First-principles data

## GeTaS₂ (P6₃/mmc)
optB86b-vdW results
density ρ: 6.79 g/cm³
DOS at EF: 0.35 per eV per atom

## lanthanum sesquioxide (Pnma)
r2SCAN results
density ρ: 6.83 g/cm³
energy relative to competing phases: 75 meV per atom
atomization energy per atom: 6.88 eV per atom
measured: La2O3 (P-3m1): density 6.58 g/cm³, cohesive energy 7.04 eV per atom

## Au2InBSe4 (C2/c)
r²SCAN+rVV10 results
density ρ: 7.48 g/cm³
atomization energy per atom: 3.67 eV per atom

## IrSbP (P21/c)
r2SCAN results
density ρ: 10.23 g/cm³
energy relative to competing phases: -11 meV per atom
atomization energy per atom: 4.98 eV per atom

## Cs₂TcBr₅ (P4/mmm)
r²SCAN+rVV10 results
density ρ: 4.16 g/cm³
energy relative to competing phases: 93 meV per atom
atomization energy per atom: 3.27 eV per atom

## SrPdSb (P6̄m2)
r²SCAN+rVV10 results
density ρ: 6.53 g/cm³
energy relative to competing phases: -27 meV per atom
atomization energy per atom: 4.06 eV per atom
DOS at EF: 0.49 per eV per atom

## Na₇Cu₄As₄ (Pm)
r2SCAN results
density ρ: 3.63 g/cm³
energy relative to competing phases: 63 meV per atom
atomization energy per atom: 2.70 eV per atom
DOS at EF: 0.34 per eV per atom

## Cs₂LiAlP₂ (P4̄m2)
r²SCAN+rVV10 results
density ρ: 3.85 g/cm³
energy relative to competing phases: 75 meV per atom
atomization energy per atom: 3.05 eV per atom

## RbPt₃B₂ (P6/mmm)
r2SCAN results
density ρ: 12.70 g/cm³
atomization energy per atom: 5.24 eV per atom
DOS at EF: 0.21 per eV per atom

## VIr₃ (P6₃/mmc)
PBE results
density ρ: 18.55 g/cm³
energy relative to competing phases: -178 meV per atom
atomization energy per atom: 7.36 eV per atom
DOS at EF: 0.39 per eV per atom

## Sr2Pb (Pnma)
r2SCAN results
density ρ: 5.41 g/cm³
energy relative to competing phases: -89 meV per atom
atomization energy per atom: 2.85 eV per atom

## Ba₈Mn₁₃Ge₃O₄₀ (P1̄)
r²SCAN+U results
density ρ: 5.42 g/cm³

## YPt2Al (Fm-3m)
r2SCAN results
density ρ: 11.74 g/cm³
atomization energy per atom: 5.81 eV per atom
DOS at EF: 0.434 per eV per atom

## thallium iodate (R3m)
r2SCAN results
density ρ: 6.79 g/cm³
energy relative to competing phases: -8 meV per atom
atomization energy per atom: 2.93 eV per atom
measured: density 6.8 g/cm³ (trigonal)

## Ta₂VCoB₄ (Amm2)
r2SCAN results
density ρ: 10.70 g/cm³
energy relative to competing phases: 115 meV per atom
atomization energy per atom: 6.90 eV per atom
DOS at EF: 0.26 per eV per atom

## TaNiGa (Cmcm), treated as non-magnetic
r²SCAN+rVV10 results
density ρ: 12.58 g/cm³
atomization energy per atom: 5.83 eV per atom
DOS at EF: 0.743 per eV per atom

## LiNiF₃ (Pnma)
LDA results
density ρ: 4.40 g/cm³

## LiIn (Pm3̄m)
PBEsol results
density ρ: 5.42 g/cm³
DOS at EF: 0.29 per eV per atom
measured: LiIn (Fd-3m): density 5.158 g/cm³ (single crystal, 293 K)

## Nb₃Mo₃Al₂ (R32)
r²SCAN+rVV10 results
density ρ: 7.99 g/cm³
atomization energy per atom: 5.97 eV per atom
DOS at EF: 0.934 per eV per atom

## Sc₂RhPd (Fm3̄m)
PBE results
density ρ: 7.09 g/cm³
energy relative to competing phases: 13 meV per atom
atomization energy per atom: 5.36 eV per atom
DOS at EF: 0.59 per eV per atom

## filled skutterudite CeFe₄P₁₂
r2SCAN results
density ρ: 5.22 g/cm³
energy relative to competing phases: -41 meV per atom
atomization energy per atom: 4.32 eV per atom

## ilmenite-type manganese metastannate
r²SCAN+U+rVV10 results
density ρ: 6.14 g/cm³
energy relative to competing phases: -2 meV per atom

## AgMn₂O₄ (C2/c)
r2SCAN results
density ρ: 5.92 g/cm³
energy relative to competing phases: 118 meV per atom
atomization energy per atom: 4.56 eV per atom

## KSnSb (P6₃mc)
PBEsol results
density ρ: 4.317 g/cm³
nearest-neighbor distance averaged over all atoms: 3.107 angstrom
unit cell dimension a: 4.369 angstrom
cell parameter along the c axis: 13.01 angstrom
average of the 3 shortest interatomic distances from the Sb site: 2.899 angstrom
measured: a = 4.352, c = 13.14 Å (298 K, powder XRD)